First-principles data

Within r2SCAN+rVV10, tetragonal EuSbS2F (space group P4/nmm) is found to have a density of 5.71 g/cm³, an energy above competing phases of -26 meV/atom, a cohesive energy of 4.42 eV/atom and a states at Fermi level of 1.01 per eV per atom.
hexagonal RaPdHg (space group P63/mmc) was studied in GGA-PBE, where its formation energy equals -0.51 eV/atom.
orthorhombic Lu2HfH2O4 (space group Imm2) was studied in r²SCAN, where its calculated least direct gap equals 3.91 eV.
Within PBEsol+D3(BJ), zincblende aluminium phosphide is found to have a volume of 20.2 Å³/atom.
orthorhombic AgBiTe2 (silver bismuth telluride) (space group Pnma) was studied in GGA-PBEsol, where its volume equals 31.8 Å³/atom. When AgBiTe2 (P-3m1) is measured, the volume is 29.89 Å³/atom (diffraction).
Within r²SCAN, cubic Sr2OsH6 (space group Fm-3m) is found to have a density of 5.58 g/cm³ and a cohesive energy of 3.55 eV/atom.
Within HSE06, monoclinic VO2F (vanadium dioxyfluoride) (space group Pc) is found to have a calculated least direct gap of 3.19 eV.
orthorhombic Ti3Fe4Ge4 (space group Immm) was studied in a learned potential, which relaxed it where DFT didn't, where its volume, as a learned potential alone relaxes it equals 14.10 Å³ per atom, its formation energy, as a learned potential alone relaxes it equals -0.332 eV per atom and its energy above rivals, as a learned potential alone relaxes it equals 96 meV per atom.
Within GGA-PBEsol, rhombohedral ordered AlP0.25Sb0.75 (space group R3m) is found to have a lowest optical phonon at the zone centre (negative if imaginary) of 41.99 cm⁻¹, a mean lattice thermal conductivity at 300 K of 19.54 W/(m K), a lattice thermal conductivity across the c axis at 300 K of 22.04 W/(m K) and a mean lattice thermal conductivity at 300 K with a single isotope of each element of 19.79 W/(m K).
Within r²SCAN, orthorhombic Na4Cr2O8·3H2O (space group Fdd2) is found to have a hydrostatic piezoelectric coefficient of 2.2 pC/N, a least principal strain coefficient in a field along the polar axis of -0.5 pC/N, a largest piezoelectric shear coefficient of 7.1 pC/N and a largest coupling of a shear thickness vibration of 1.5 %.
Within r²SCAN, CoNi5Pt2 (space group P4/mmm) is found to have a magnetic moment of 0.84 μB/atom.
monoclinic Li2TaSbO6 (space group P2/c) was studied in r²SCAN, where its magnetic moment equals 0.00 μB/atom.
tetragonal ordered W0.5Mo0.5 (space group P4/nmm) was studied in GGA-PBEsol, where its resistivity at 300 K equals 6.3 μΩ cm.
Within GGA-PBEsol, delafossite copper(I) aluminate (space group R-3m) is found to have a bulk modulus of 182 GPa. Experiment gives it a bulk modulus of 200 GPa (high-pressure X-ray diffraction).
Within GGA-PBEsol, rhombohedral ZrMoGe2 (space group R-3m) is found to have a formation energy of -0.22 eV/atom.
ZnCS3 (space group R-3c) was studied in MACE-MPA-0 (machine-learned potential), where its lowest optical phonon at the zone centre (negative if imaginary) equals -34.68 cm⁻¹.
The (0001) face of rhombohedral Mg4Ti3C2 (space group R-3m) was studied in PET-MAD, on a structure that it relaxed and DFT didn't, where its adsorption energy of Cl by a learned potential, which relaxed the structure equals -2.36 eV, its adsorption energy of OH by a learned potential, which relaxed the structure equals -2.04 eV and its adsorption energy of Cl less that of OH by a learned potential, which relaxed the structure equals -0.32 eV.
tetragonal SrBiO2Br (space group I4mm) was studied in HSE06, where its calculated band gap equals 2.99 eV.
wurtzite InN (space group P63mc) was studied in GGA-PBEsol (remark: without LO-TO splitting), where its highest zone-center phonon equals 560 cm-1. Measurements on InN (F-43m) find a highest zone-centre phonon of 457 cm⁻¹ (film, Raman scattering).
Within r²SCAN, Sc2OsIr (space group Fm-3m) is found to have a density of 11.92 g/cm³, a cohesive energy of 6.60 eV/atom and a states at Fermi level of 0.47 per eV per atom.
Within PBE+D3(BJ), a sheet of WMoSe3Te (space group P2/m) (2 layers) is found to have a cleavage energy of 0.58 J/m2.
tetragonal NbIn (space group I41/amd) (same cell size and shape as NbAl) was studied in GGA-PBEsol, where its resistivity times mean free path, ρλ (in the basal plane) equals 24.10 10⁻¹⁶ Ω m² and its resistivity times mean free path, ρλ (along c) equals 13.82 10⁻¹⁶ Ω m².
rhombohedral ScCr3S6 (space group R3) was studied in r²SCAN, where its magnetic moment equals 0.90 μB/atom.
orthorhombic germanium monoselenide was studied in r2SCAN+rVV10 (remark: without LO-TO splitting), where its highest zone-center phonon equals 236 cm-1. As measured, GeSe (gamma, hexagonal layered, P63mc) has a highest zone-centre phonon of 269 cm⁻¹ (Raman spectroscopy).
Within r²SCAN, tetragonal U2OsC2 (space group I4/mmm) is found to have a magnetic moment of 0.00 μB/atom.
hexagonal K3Sb (potassium antimonide) (space group P63/mmc) was studied in HSE06@PBE, where its calculated band gap equals 0.95 eV. When K3Sb (P63/mmc) is measured, the band gap is 1.1 eV (hexagonal, n-type photocathode).
Within HSE06, tetragonal Pt4Se3Cl2 (space group I-4m2) is found to have a calculated least direct gap of 1.48 eV.
orthorhombic Ti3O2F5 (space group Immm) (double counting: fixed, kelvin: 600) was studied in PBEsol+DMFT at 600 K with a fixed double counting, paramagnetic, where its paramagnet's gap by DMFT equals 0.0 eV, its mass enhancement by DMFT equals 1.9, its electronic heat capacity coefficient γ by DMFT, per formula unit equals 30.8 mJ/(mol K²), its paramagnet's largest lasting local moment along one axis by DMFT equals 0.5 μB and its largest instantaneous local moment along one axis by DMFT equals 1.33 μB.
Within LDA, the (010) face of monoclinic In4Sn (space group C2/m) (film thickness 7.1 Å) is found to have a work function of 4.23 eV.
orthorhombic Ba2SnS3F2 (space group Pnma) was studied in r²SCAN, where its density equals 4.56 g/cm³, its energy above competing phases equals -56 meV/atom and its cohesive energy equals 4.70 eV/atom.
tetragonal RbAlSi (space group P4/nmm) was studied in r²SCAN, where its magnetic moment equals 0.00 μB/atom.
hcp elemental silver (+3% [1-100] uniaxial strain) was studied in EAM (force field), where its lowest optical phonon at the zone centre (negative if imaginary) equals 75.68 cm⁻¹.